crystal, space group, case, theory, remark, result
IrLaCa₂, #62, -, vdW-DF-cx, -, magnetic moment 0.0 μ_B/atom
Ta₅HfB₄, #83, -, r2SCAN, -, unscreened plasma energy of the conduction electrons 4.92 eV; lowest principal unscreened plasma frequency 4.46 eV; lowest bulk plasmon energy 22.68 eV; solar absorptance at zero transmittance 45 %; VLT (10 nm film) 20 %; width of the energy range where the principal components of Re ε differ in sign 0.00 eV
SnNi₈Fe₂, #12, 119Sn Mössbauer resonance, r2SCAN, -, Sn isomer shift δ (vs. CaSnO₃ or SnO₂) 1.35 mm/s; Mössbauer quadrupole splitting of tin 0.24 mm/s; EFG Vzz (Sn) -2.81 ×10²¹ V/m²; ηQ(Sn) 0.55
Lu₂OF₄, #26, site: Lu1, an estimate of Ce³⁺'s light (PBEsol ΔSCF and a learned potential's force constants), -, estimated bandwidth of each component of the Ce³⁺ emission doublet at room temperature 178 meV
TcNa₄O₅, #79, "neutral Na vacancy (V_{Na}), 30-site supercell", HSEsol, -, average DOS within approximately ±0.4 eV of the Fermi level 0.268 states/eV per atom
P4̄m2 InGaAs₂(100) [zincblende (110)]/I4̄2d ZnSnP₂(110), -, -, r2SCAN+rVV10 with dielectric-dependent hybrid r2SCAN band edges, not checked against measurements, band offset VBM(film) − VBM(substrate) 0.46 eV; band offset CBM(film) − CBM(substrate) -0.73 eV
MgHg3S4, P-43m, -, PBEsol, -, lowest zone-centre optic mode frequency (negative when imaginary) 20.30 cm-1
Tl3Hf on amorphous HfSiO4, -, -, r2SCAN with HSE06 band edges, a learned potential made the glass; doubtful, Schottky barrier to the valence band 4.834 eV
HfLaGe₃, #194, "(112̄0) surface plane, 9.6 Å slab", PBEsol, -, calculated Eg 0.0 eV
C₁₅H₁₀O₆Zn, #13, -, r2SCAN+rVV10, -, me* along c 7.9 m0; effective mass of electrons along the crystallographic b axis 25 m0; conduction-band effective mass along the bc-plane normal 34 m0
YAgSn2S4, P2/m, +2% uniaxial strain along [001], r2SCAN, doubtful, ε∞ (isotropic average) 11.03; static refractive index n(0) averaged over directions 3.321
ErPdSb, F-43m, electrons, HSE06, -, maximum power factor divided by relaxation time at room temperature 23 ×10¹⁰ W/(m K² s); maximum power factor divided by relaxation time at 600 K 54 ×10¹⁰ W/(m K² s); maximum power factor divided by relaxation time at 900 K 90 ×10¹⁰ W/(m K² s)